First-principles data

r2SCAN meta-GGA predicts that DyAuGe (P63mc) has a bulk modulus B_0 of 104 GPa.

r2SCAN+rVV10 with HSE06 band edges gives the LiF(100)/LiBr(100) heterojunction, fit 2 a valence-band edge of LiF above that of LiBr of -3.38 eV and a conduction-band edge of LiF above that of LiBr of 2.33 eV.

r2SCAN meta-GGA predicts that Ga3 Rh1 Si2 Y3 (P-62m) has an average interband dielectric loss factor ε″ over the 800–2500 nm band of 16.

HSE06 with r2SCAN's spin-orbit shift gives monolayer PbO stacked on monolayer PdS2 a computed E_g(PdS2) of 2.21 eV and a computed E_g(PbO) of 3.56 eV.

r2SCAN meta-GGA gives Au3 Ga1 Sn1 (P21/m) a minimum gold–gallium bond distance d_min of 2.63 Å and a minimum gold–tin bond distance d_min of 2.75 Å.

r2SCAN+rVV10 with HSE06 band edges gives Fm-3m LiCl(100) on Pca21 HfO2(100) a valence-band edge of LiCl above that of HfO2 of -0.0236 eV and a conduction-band edge of LiCl above that of HfO2 of 1.83 eV.

r2SCAN meta-GGA predicts that Al1 Ni6 Zr1 (P4/mmm) (at 4 GPa) has a cell length a of 3.639 Å, a c-axis lattice parameter of 7.026 Å, a ρ_calc of 8.394 g/cm^3, an average nearest-neighbor distance ⟨d_NN⟩ of 2.483 Å, a minimum distance from Al to its nearest neighbors of 2.453 Å and a longest Al bond length in the first coordination shell of 2.573 Å.

r2SCAN meta-GGA gives Au1 Mg5 Pd2 (Pbam) a minimum magnesium–gold bond distance d_min of 2.69 Å and a minimum magnesium–palladium bond distance d_min of 2.73 Å.

r2SCAN+rVV10 with HSE06 band edges predicts that the AlInAs2(112) [zincblende (110)]/InGaAs2(100) [zincblende (110)] heterojunction, fit 4 (remark: not checked against measurements) has a valence-band edge of AlInAs2 above that of InGaAs2 of -0.30 eV and a conduction-band edge of AlInAs2 above that of InGaAs2 of 0.53 eV.

r2SCAN+rVV10 gives Al1 C1 Fe1 Sc2 (P4/mmm) (at 6 GPa) a density of electronic states g(E) within roughly 0.2 eV on either side of the Fermi level of 0.466 states/eV per atom.

r2SCAN meta-GGA gives Ca3 In1 Pt3 (Cmcm) an interband ε_2 at 3 eV of 7.9 and an interband ε_2 at 5 eV of 5.9.

r2SCAN+rVV10 predicts that a-Si35Mg8.8O11.2N45 (remark: a learned potential made the glass) has a c_v (harmonic, 500 K) of 0.978 J/(g K) and a c_v (harmonic, 600 K) of 1.04 J/(g K).

r2SCAN meta-GGA gives amorphous gallium-arsenic-selenium (17 at.% Ga, 48 at.% As and 35 at.% Se) (remark: a learned potential made the glass) an ε(0) of 15.0.

r2SCAN + SOC gives hole transport in wurtzite-stannite copper cadmium germanium sulfide (Pmn21) (remark: The undoped crystal's own electrons and holes change the coefficient by 10 μV/K or more up to 10¹⁹ per cm³ at 900 K, and the second set's often at heavier doping and lower temperature too. Those values hang on the gap, and on giving electrons and holes the same relaxation time. r2SCAN usually makes a gap too narrow. HSE06 gives these bands a gap of 1.67 eV) a maximum power factor divided by relaxation time at 300 K with a Seebeck coefficient magnitude of at least 100 μV/K of 9.6 ×10¹⁰ W/(m K² s).

r2SCAN meta-GGA gives Ag5 Ca1 Sn2 (Immm) a ratio of absorption cross-section to particle volume for a small sphere suspended in water at wavelengths of 400 to 700 nm of 25 μm²/μm³ and a ratio of absorption cross-section to particle volume for a small sphere suspended in water at wavelengths of 700 to 1350 nm of 5.4 μm²/μm³.

r2SCAN+rVV10 gives an atomically thin sheet of Hf3 Te2 (I4/mmm) (thickness of 3 layers) a workfunction of 4.06 eV.

r2SCAN meta-GGA gives Hf2 N2 Se1 (P-3m1) (temperature: 600 K) an a-axis κ_ph within one 100 nm crystallite of 6.8 W/m-K, a lattice thermal conductivity along the b axis within a single 100 nm grain of 6.8 W/m-K and a c-axis lattice thermal conductivity of a single 100 nm grain of 2.8 W/m-K.

r2SCAN+rVV10 predicts that K1 Rb3 Te6 Th2 (C2/m) has a ΔE_hull of 26 meV atom⁻¹, an E_coh per atom of 4.03 eV/atom, a ρ_calc of 5.17 g/cm^3 and a formation energy with SOC of -1.433 eV/atom.

r2SCAN meta-GGA gives Hf1 Nb1 O6 Sr2 (Fm-3m) a volume magnetization μ_0M of 0.023 T and a spin polarization of the density of states at the Fermi level of 8 %.

vdW-DF3-opt2 predicts that BN (Fmm2) has a computed E_g (direct) of 4.479 eV. Experimentally, BN (hexagonal (layered), P63/mmc) has a smallest direct gap of 6.42 eV (film, 300 K, photocurrent excitation spectroscopy).

r2SCAN with HSE06 band edges gives interstitial H in Ba2ZnMoO6 (Fm-3m) (in the growth that favours it most) (remark: further charges may be stable) a defect formation energy E^f for a mid-gap Fermi level of 0.08 eV.

evGW0@r2SCAN predicts that F1 H2 K2 Na1 (Cm) (biaxial ε_∥ = +2.4%, (001) plane) has a computed bandgap of 6.38 eV.

r2SCAN with HSE06 band edges gives a F-for-O substitution (F_O) in tristrontium tungstate (P21/c) (crystallographic site 4e at (0.27, 0.74, 0.44), synthesis conditions most favoring the defect) (remark: further charges may be stable) a formation energy (charge +1, Fermi level at VBM) of -2.88 eV and a formation energy (charge 0, Fermi level at VBM) of 0.86 eV.

r2SCAN+U predicts that BaFeSi4O10 (P4/ncc) has a minimum silicon–oxygen bond distance d_min of 1.59 Å, a minimum iron–oxygen bond distance d_min of 2.00 Å and a minimum barium–oxygen bond distance d_min of 2.73 Å.

G0W0+BSE gives Cs2 Ni1 O6 Te1 (P-3m1) an optical gap (lowest bright exciton) of 3.186 eV.

r2SCAN meta-GGA gives Mo5 Ni1 Rh6 (Immm) an interband ε_2 at 3 eV of 28 and an interband ε_2 at 5 eV of 9.0.

r2SCAN meta-GGA predicts that SrAu2ZnAl (I-4m2) has a worst-axis resistivity scaling figure of merit ρ_0 × λ of 27.0 ×10⁻¹⁶ Ω m².

r2SCAN meta-GGA gives the 193Ir Mössbauer spectrum of YIrZn (P-62m) an average Mössbauer isomer shift (IS) referenced to iridium metal of 1.78 mm/s.

PBE0 predicts that a Sb–Ta defect pair (Sb_Sn–Ta_Sn) in rutile tin dioxide (P42/mnm) (remark: at or just beyond a band edge in HSE06) has a (+2/0) CTL above the VBM of 3.39 eV and a (+2/0) CTL below the CBM of 0.16 eV.

r2SCAN+rVV10 predicts that amorphous As13Te63Se24 (remark: a learned potential made the glass; this method failed its lab check; its conductivities tend to be low) has a κ_AF(600 K) of 0.137 W/m-K.

r2SCAN+rVV10 predicts that Si3Ge(112) [diamond structure (110)] covered by TaN(10-11) (P-62m) (remark: this method failed a lab check: work of separation) has an ideal work of separation (W_sep) of 2.57 J/m^2.

r2SCAN meta-GGA predicts that Au1 Sc1 Zn1 (P-62m) has a plasma energy of 3.84 eV, an rms band velocity at the Fermi level of 3.43 ×10⁵ m/s, a resistivity–mean free path product (ρλ) of 15.4 ×10⁻¹⁶ Ω m², a minimum unscreened plasma frequency of 2.95 eV, a maximum plasma frequency of 5.17 eV and a best-axis ρλ of 8.27 ×10⁻¹⁶ Ω m².